Calculated properties

When a random alloy of Ba2Ta3.5Nb11.5O32 in R-3 is calculated with r²SCAN, the ΔH_f is -2.92 eV atom⁻¹.

When MgZn4O5 in I-4 is calculated with r²SCAN, the ΔH_f is -1.87 eV atom⁻¹.

When AlMn₃Ti₂ in P6₃/mmc is calculated with r²SCAN, the ΔH_f is -0.21 eV atom⁻¹.

We ran SevenNet-0 (machine-learned potential) on Hf5Mn4Ru in P4/mmm and found that its ΔH_f is -0.32 eV atom⁻¹.

When TiCu₈Te₄I₄ in F4̄3m is calculated with PBEsol, the ΔH_f is -0.19 eV atom⁻¹.

We ran r²SCAN on AcAg₂Cs₃F₉ in P3̄m1 and found that its ΔH_f is -2.78 eV atom⁻¹.

When marcasite-type ruthenium dinitride is calculated with r²SCAN+SOC, the ΔH_f is 0.26 eV atom⁻¹.

When quartz (silica) in P3₁21 is calculated with r²SCAN, the ΔH_f is -3.02 eV atom⁻¹. Experiment gives it a formation enthalpy of -910.9 kJ/mol (298 K, Kubaschewski thermochemical tables).

When Ni₃Ta₄Te₁₆ in C2/m is calculated with r²SCAN+rVV10, the ΔH_f is -0.33 eV atom⁻¹.

When MgLa₄Te₇ in Cm is calculated with r²SCAN+rVV10, the ΔH_f is -1.68 eV atom⁻¹.

When EuCs₂Cl₄ in I4/mmm is calculated with r²SCAN+rVV10, the ΔH_f is -2.53 eV atom⁻¹.

We ran r²SCAN+rVV10 on Tl₂SeHI in P2₁/m and found that its ΔH_f is -0.42 eV atom⁻¹.